## rock salt BaO (space group Fm-3m, no. 225)
r2SCAN+rVV10 results
hull distance: 0.0 meV per atom
atomisation energy per atom: 5.37 eV per atom
density ρ: 6.06 g/cm³
measured: cohesive energy = 5.04 eV per atom (with the zero-point motion left in, extrapolated to 0 K, from enthalpies of formation and atomisation), density = 6.09 g/cm³ (halite, calculated from molar volume)

## non-crystalline HfO2, interstitial Ti (Ti_i), mean over sites
HSE06 results
remark: this method missed its lab check; a learned potential made the glass; only 2 of 5 sites gave a value
vertical charge transition level above the VBM, charge +2 to +1: 5.32 eV
vertical CTL (+2 → +1) depth from the CBM: 0.37 eV
vertical charge transition level above the VBM, charge 0 to +1: 4.01 eV
vertical CTL (0 → +1) depth from the CBM: 1.58 eV

## Mg3NF3 (space group Pm-3m, no. 221)
r2SCAN results
highest polar LO phonon frequency: 706 cm^-1

## LiH4IO6·H2O (space group P-1, no. 2), hole transport
r2SCAN with spin–orbit coupling results
absolute Seebeck coefficient S(T = 900 K) at doping level N = 1e+18 cm⁻³: 796 μV/K
absolute Seebeck coefficient S(T = 900 K) at doping level N = 1e+19 cm⁻³: 597 μV/K
absolute Seebeck coefficient S(T = 900 K) at doping level N = 1e+20 cm⁻³: 399 μV/K
absolute Seebeck coefficient S(T = 900 K) at doping level N = 1e+21 cm⁻³: 203 μV/K

## Au3In3Sb (space group R-3, no. 148)
r2SCAN results
Drude plasma frequency: 5.10 eV
Fermi velocity v_F (rms): 7.83 ×10⁵ m/s
ρλ: 16.0 ×10⁻¹⁶ Ω m²
smallest intraband plasma frequency: 4.60 eV
highest plasma frequency ω_p in any direction: 5.34 eV
product of resistivity and electron mean free path along the most favourable axis: 14.8 ×10⁻¹⁶ Ω m²

## Bi3CuO6 (space group P21)
r2SCAN+U results
unsigned on-site spin magnetic moment (Cu, w/ SOC): 0.58 μB

## ordered Mg0.5Cd0.5Te (space group R3m, no. 160), XPS Mg 2p3/2 signal
HSE06 results
E_B measured from E_VBM: 49.64 eV

## Mo2O5 (space group C2/c, no. 15)
r2SCAN+U results
maximal altermagnetic spin-splitting energy: 0.85 eV
average altermagnetic spin splitting: 0.263 eV
energy of the lowest non-altermagnetic order relative to the lowest altermagnetic order: 0.5 meV per magnetic atom

## Ta4Ni5Sn5 (space group I-4), neutral Sn vacancy (9-fold site), 28-atom cell
r2SCAN results
average nearest-neighbor outward relaxation at the defect site: -0.051 Å
displacement d_max of the most displaced host atom: 0.152 Å

## Cd2MnS3 (space group P63mc), +3% biaxial strain in the (11-20) plane, other dimensions held
PET-OMat-S (machine-learned potential) results
remark: not the ground state
lowest zone-centre optic mode frequency (negative when imaginary): 26.77 cm^-1

## C2H6N4Se2 (space group P21/c, no. 14)
rVV10 results
volume per atom: 11 Å³/atom

## K3Sr3AlP4 (space group P63mc, no. 186)
r2SCAN+rVV10 shifted to the HSE06 gap results
calculated onset energy in excess of the band gap E_g: 0.13 eV
direct absorption edge (α = 10 μm⁻¹): 2.75 eV
direct-transition absorption coefficient α(589 nm): 3.0 per μm
ideal solar cell efficiency for a 0.5 μm thick absorber with direct absorption only: 23.1 %

## CaRuIrGe2 (space group I-4m2)
r2SCAN results
average interband ε₂ between 800 and 2500 nm: 16

## AlB2-type YbB2, (10-11) slab, outermost layer B, subsurface Yb
r2SCAN results
tensile surface stress τ averaged over in-plane directions: 1.9 N/m

## TiC contact, (111) face, on the (0001) face of 4H-SiC, with cobalt on titanium sites at the interface, 3.05×10¹⁴ per cm²
r2SCAN results
remark: a lone dopant may differ; an idealized interface; this method failed its lab check on Si and Ge
energy with respect to the main interfacial site when replacing titanium in the first atomic layer of TiC: 0.00 eV
E(Ti site, bulk TiC) − E(main interface site): 1.89 eV

## SrRhPt2Ga4 (space group R-3m, no. 166)
r2SCAN results
mean Bader effective charge Q_B of Sr: 1.38 e
mean Bader effective charge Q_B of Rh: -0.53 e
mean Bader effective charge Q_B of Pt: -1.22 e
mean Bader effective charge Q_B of Ga: 0.40 e